- monteponite (CdO): HSE06 hybrid DFT magnetic moment per atom 0.00 μB/atom
- MgSnN2 (P3m1), at 12 GPa: MACE-MPA-0 (machine-learned potential) lowest Γ-point phonon frequency excluding acoustic modes (imaginary reported as negative) 123.4 cm^-1
- NdN (Fm3̄m): r2SCAN meta-GGA heat of formation -1.60 eV/atom; vs expt.: formation enthalpy -1.69 eV/atom (rock salt)
- rutile MgF₂ (P4₂/mnm): DFT (PBEsol) (remark: doubtful) cell volume per atom 11.0 Å³/atom; vs expt.: volume 10.87 Å³/atom (diffraction)
- sphalerite (ZnS): DFT (PBEsol) total (electronic + ionic) dielectric constant 9.0; vs expt.: static permittivity 8.3 (β)
- I₆BrCl (P1̄): r²SCAN+D4 magnetic moment per atom 0.00 μB/atom
- Lu₄B₂O₉ (P1): DFT (PBE) magnetic moment per atom 0.00 μB/atom
- Li₂Sr₆Cr₂ON₈ (P1̄): r2SCAN meta-GGA O p character of the valence band edge 3 %